Calculated properties

We ran PBEsol, harmonic on Ni2KS3 [R-3m, rhombohedral] (element: Ni) and found that its ratio of upper to lower edge frequency of the lowest phonon band gap (PBEsol, 1 if no gap) is 1.14, its phonon zero-point energy (ZPE) with the PBEsol functional is 42.0 meV per atom, its vibrational contribution to the entropy at T = 298 K from DFT-PBEsol is 173.4 J/(mol K), its PBEsol harmonic phonon heat capacity CV at 298 K is 133.2 J/(mol K), its PBEsol nickel phonon band center is 224 cm^-1 and its single-axis r.m.s. vibration amplitude of nickel at 298 K calculated with the PBEsol functional is 0.105 Å.
We ran r2SCAN, harmonic on GaNaO2 [I-42d, tetragonal] and found that its upper bound over lower bound of the lowest forbidden phonon frequency range (DFT-r2SCAN, 1 if there is none) is 1.18, its zero-point vibrational energy (ZPVE) from the r2SCAN meta-GGA is 62.5 meV per atom and its entropy of lattice vibrations at 298 K at the r2SCAN level is 86.0 J/(mol K).
When BiIr2Zr2Sb [P3m1, trigonal] is calculated with r2SCAN+D4, quasi-harmonic to first order, at constant pressure, the CP (r²SCAN, T = 300 K) is 144.0 J/(mol K).
When Al3Ti (I4/mmm) is measured, the linear thermal expansion coefficient is 14 10⁻⁶/K. When Al3Ti (γ, I4/mmm) is measured, the standard entropy is 94.6 J/(mol K) (298 K). When Al3Ti (I4/mmm) is measured, the heat capacity is 90.48 J/(mol K) (powder, 298.15 K, adiabatic calorimetry). When Al3Ti [Cmmm, orthorhombic] is calculated with PET-OMAD-S (machine-learned potential), the lowest Γ-point phonon frequency excluding acoustic modes (imaginary reported as negative) is 137.2 cm^-1, the average linear thermal expansion coefficient at 300 K is 9.601 ppm/°C, the heat-capacity-weighted average of the mode Grüneisen parameters at 300 K is 1.232, the isobaric heat capacity Cp at T = 300 K is 89.48 J/(mol K) and the S_298.15 is 94.20 J/(mol K).
When SnRu4Ta3As2 [P3m1, trigonal] (element: Sn) is calculated with a learned potential, harmonic, at constant volume, on a structure that the potential relaxed and DFT didn't, the harmonic heat capacity at 298 K by a learned potential is 236 J/(mol K).
We ran DFT (PBEsol) on AlGaSb2 [P-4m2, tetragonal] and found that its lowest Γ-point phonon frequency excluding acoustic modes (imaginary reported as negative) is 57.02 cm^-1, its average linear thermal expansion coefficient at 300 K is 5.096 ppm/°C, its heat-capacity-weighted average of the mode Grüneisen parameters at 300 K is 0.604, its isobaric heat capacity Cp at T = 300 K is 93.40 J/(mol K) and its S_298.15 is 144.36 J/(mol K).
We ran PBEsol, harmonic on Mg2BaAs2 [I4/mmm, tetragonal] (element: Ba) and found that its ratio of upper to lower edge frequency of the lowest phonon band gap (PBEsol, 1 if no gap) is 1.15, its phonon zero-point energy (ZPE) with the PBEsol functional is 30.3 meV per atom, its vibrational contribution to the entropy at T = 298 K from DFT-PBEsol is 181.5 J/(mol K), its PBEsol barium phonon band center is 61 cm^-1, its mean force constant of Ba (PBEsol) is 34 N/m and its single-axis r.m.s. vibration amplitude of barium at 0 K calculated with the PBEsol functional is 0.0468 Å.
We ran PET-OMAD-S (machine-learned potential) on HfCo2Si2 [I4/mmm, tetragonal] and found that its lowest Γ-point phonon frequency excluding acoustic modes (imaginary reported as negative) is 138.2 cm^-1, its average linear thermal expansion coefficient at 300 K is 8.556 ppm/°C, its heat-capacity-weighted average of the mode Grüneisen parameters at 300 K is 1.785, its isobaric heat capacity Cp at T = 300 K is 107.55 J/(mol K) and its S_298.15 is 121.90 J/(mol K).